Calculated properties

hcp Tb / optB88-vdW / isotropic shear modulus 23.6 GPa / isotropic Young's modulus 59.7 GPa / isotropic Poisson's ratio 0.265 / elastic constant C11 72.8 GPa / elastic constant C12 23.9 GPa / elastic constant C13 26.0 GPa [experimental value: shear modulus 22.8 GPa (hcp), Young's modulus 57.5 GPa (hcp), Poisson's ratio 0.261 (α, 298 K), C11 69.2 GPa (hexagonal, single crystal, 298 K), C12 24.32 GPa (single crystal, 295 K, ultrasonic pulse superposition), C13 21.8 GPa (single crystal)]
CuSe₃Br (#53) / revPBE (remark: it relaxed far from the starting structure) / isotropic shear modulus 6.45 GPa / isotropic Young's modulus 16.6 GPa / isotropic Poisson's ratio 0.285 / elastic constant C11 56.7 GPa / elastic constant C12 7.0 GPa / elastic constant C13 11.1 GPa
cubic CsPbCl3 (Pm-3m) / rev-vdW-DF2 / isotropic shear modulus 10.3 GPa / isotropic Young's modulus 27.2 GPa / isotropic Poisson's ratio 0.315 / elastic constant C11 58.0 GPa / elastic constant C12 7.8 GPa / elastic constant C13 7.8 GPa [experimental value: shear modulus 5.67 GPa (cubic perovskite, single crystal, 323 K, isotropic Hill average from single-crystal elastic constants, ultrasonic pulse), Poisson's ratio 0.373 (cubic perovskite, 323 K, Hill average of single-crystal constants, pulse ultrasonic elastic constants)]
Cr3C2 (Pnma) / DFT (PBEsol) / isotropic shear modulus 186 GPa / isotropic Young's modulus 474 GPa / isotropic Poisson's ratio 0.274 / elastic constant C11 533 GPa / elastic constant C12 242 GPa / elastic constant C13 250 GPa [experimental value: shear modulus 182 GPa (polycrystal, ultrasonic interferometry), Young's modulus 380 GPa (orthorhombic), Poisson's ratio 0.28]
inverse spinel MgFe₂O₄ (#74) / DFT (r2SCAN) / isotropic shear modulus 83.3 GPa / isotropic Young's modulus 217 GPa / isotropic Poisson's ratio 0.303 [experimental value: MgFe2O4 (alloy, Fd-3m): shear modulus 80.1 GPa (ultrasonics at 300 MPa)]